First-principles data

When RuNi2Si3 (P4/mmm) is calculated with HISS, the calculated E_g is 0.0 eV.
We ran DFT-r2SCAN on Pb3ZrTi2O9 (Cm) and found that its calculated E_g is 2.5 eV.
When HfB2O5 (P4/nbm) is calculated with DFT-r2SCAN, the calculated E_g is 5.5 eV.
We ran r2SCAN+rVV10 on BaGe2P2 (P42mc) and found that its calculated E_g is 0.8 eV.
We ran DFT-r2SCAN on TiAl3-type Pd3In (I4/mmm) (+1.2% shear strain between [100] and [001]) and found that its calculated E_g is 0.0 eV.
We ran GW (G₀W₀@r2SCAN) on Ca(SCN)2 (calcium thiocyanate) (C2/c) and found that its calculated E_g is 6.1 eV.
We ran DFT-HSE06 on NiAgIr6 (P4/mmm) and found that its calculated E_g is 0.0 eV.
When Li2MnP2O7 (P21/c) is calculated with r2SCAN+U, the calculated E_g is 4.6 eV.
We ran DFT-HSE06 on RbNa2CrO4 (I-42m) and found that its calculated E_g is 2.4 eV.
We ran DFT-HSE06 on CrP (chromium monophosphide) (I41md) (with the lattice vectors of VP) and found that its calculated E_g is 0.0 eV.
We ran DFT-HSE06 on (BF3)(CF4)2(SeF4) (P1) and found that its calculated E_g is 6.7 eV.
We ran DFT-r2SCAN on CaSc2S4 (Fd-3m) and found that its calculated E_g is 2.3 eV.
When Ra3Se2O9 (P63/mmc) is calculated with DFT-r2SCAN, the calculated E_g is 2.7 eV.
We ran r2SCAN50 on cubic perovskite lead hafnate and found that its calculated E_g is 6.2 eV. As measured, PbHfO3 (perovskite, Pbam) has a band gap of 3.4 eV (optical measurement).
When RbCeIn2I6 (R3) is calculated with DFT-HSE06, the calculated E_g is 3.0 eV.
When SrPdSnGe2 (I4mm) is calculated with DFT-HSE06, the calculated E_g is 0.0 eV.
We ran DFT-r2SCAN on half-Heusler MgCuSn and found that its calculated E_g is 0.0 eV.
When Zn3Al5 (Cmmm) is calculated with WC, the calculated E_g is 0.0 eV.
When SnO (stannous oxide) (Pmn21) is calculated with r2SCAN+rVV10, the calculated E_g is 1.6 eV. In experiments on SnO (P4/nmm), the band gap is 0.7 eV.
When CdHg2ZnTe4 (P-4m2) ((110)-plane biaxial strain: +2%) is calculated with DFT-HSE06, the calculated E_g is 0.6 eV.
When Fe7InCN (P4/nmm) is calculated with DFT-r2SCAN, the calculated E_g is 0.0 eV.
We ran DFT-r2SCAN on Ba6Sc2W3O18 (R-3m) and found that its calculated E_g is 3.1 eV.
When Mg6CdZnO8 (P4/mmm) is calculated with DFT-r2SCAN, the calculated E_g is 2.0 eV.
We ran DFT-r2SCAN on HfTiSi4 (F222) ((001)-plane biaxial strain: -1.2%) and found that its calculated E_g is 0.0 eV.
We ran DFT-HSE06 on Ag3MnSc3Se8 (R-3m) and found that its calculated E_g is 0.1 eV.
When Dy3Au3Sb4 (I-43d) is calculated with DFT-HSE06 (remark: 4f levels left out), the calculated E_g is 0.9 eV.
We ran DFT-HSE06 on C24H30N4NiO2 (P-1) and found that its calculated E_g is 3.5 eV.
We ran DFT-HSE06 on Ag2NiGeSe4 (Pmn21) (remark: doubtful: it relaxed to a cell whose proportions differ from the given one's by over 8%) and found that its calculated E_g is 0.3 eV.
We ran HSE06+D3(BJ) on C4H9PO4S (Pc) (+3% [001] uniaxial strain, lateral dimensions fixed) and found that its calculated E_g is 5.4 eV.
When LiSnN (C2/m) is calculated with DFT-HSE06, the calculated E_g is 0.0 eV.
We ran DFT-HSE06 on Sr3SnO4(O2) (P21/c) and found that its calculated E_g is 4.4 eV.
When Ga4SnSb2Se (I-42m) is calculated with HSE12s, the calculated E_g is 0.7 eV.